{"formula": "Co-Ga-Al compound CoGa2Al6", "sg": "#189", "xc": "DFT-r2SCAN", "density [g/cm³]": 4.27, "energy above competing phases [meV/atom]": 56, "cohesive energy [eV/atom]": 3.67, "states at Fermi level [per eV per atom]": 0.24}
{"formula": "silver copper iodide (Ag4CuI5)", "sg": "#12", "xc": "r2SCAN+rVV10", "density [g/cm³]": 6.08, "energy above competing phases [meV/atom]": 11, "cohesive energy [eV/atom]": 2.65, "experiment": "Ag0.8Cu0.2I (alloy, miersite, F-43m): density = 5.64 g/cm³ (natural mineral, pycnometer)"}
{"formula": "strontium molybdenum nitride (Sr5MoN5)", "sg": "#12", "xc": "r2SCAN+rVV10", "density [g/cm³]": 4.10, "energy above competing phases [meV/atom]": 26, "cohesive energy [eV/atom]": 4.63}
{"formula": "Sc4NiPd", "sg": "F-43m", "xc": "DFT-r2SCAN", "density [g/cm³]": 4.96}
{"formula": "CuMn2(PO4)3", "sg": "#2", "xc": "r2SCAN+U", "density [g/cm³]": 3.66, "energy above competing phases [meV/atom]": 50}
{"formula": "terbium molybdenum boride (TbMoB4)", "sg": "#55", "xc": "DFT-r2SCAN", "density [g/cm³]": 7.76, "energy above competing phases [meV/atom]": -42}
{"formula": "bismuth magnesium tin oxide (Bi2MgSnO6)", "sg": "#14", "xc": "DFT-r2SCAN", "density [g/cm³]": 8.55, "energy above competing phases [meV/atom]": 41, "cohesive energy [eV/atom]": 4.43}
{"formula": "Co-Rh-Ni-Cu compound CoRh4Ni2Cu", "sg": "#99", "xc": "DFT-PBEsol", "density [g/cm³]": 11.11, "mean distance to the nearest neighbour [Å]": 2.550, "lattice constant a [Å]": 2.616, "lattice constant c [Å]": 14.23, "mean distance from the Rh site to its 12 nearest neighbours [Å]": 2.583}
{"formula": "Bi2O2Te", "sg": "I4/mmm", "xc": "DFT-PBEsol", "density [g/cm³]": 9.648, "mean distance to the nearest neighbour [Å]": 2.549, "lattice constant a [Å]": 3.968, "lattice constant c [Å]": 12.63, "mean distance from the Te site to its 20 nearest neighbours [Å]": 3.646, "experiment": "a = 3.98, c = 12.7 Å (tetragonal layered)"}
{"formula": "Zr-Mn-Zn compound Zr2MnZn", "sg": "#123", "xc": "DFT-r2SCAN", "density [g/cm³]": 7.266, "mean distance to the nearest neighbour [Å]": 2.790, "lattice constant a [Å]": 3.251, "lattice constant c [Å]": 6.547, "mean distance from Mn to its 8 nearest neighbours [Å]": 2.757}
{"formula": "amorphous Sn56Zn44 oxide", "xc": "r2SCAN+rVV10", "remark": "a learned potential made the glass", "density [g/cm³]": 6.34}
{"formula": "Nb-Co compound NbCo2", "sg": "#139", "xc": "r2SCAN+rVV10", "density [g/cm³]": 8.75, "cohesive energy [eV/atom]": 5.62, "states at Fermi level [per eV per atom]": 0.568}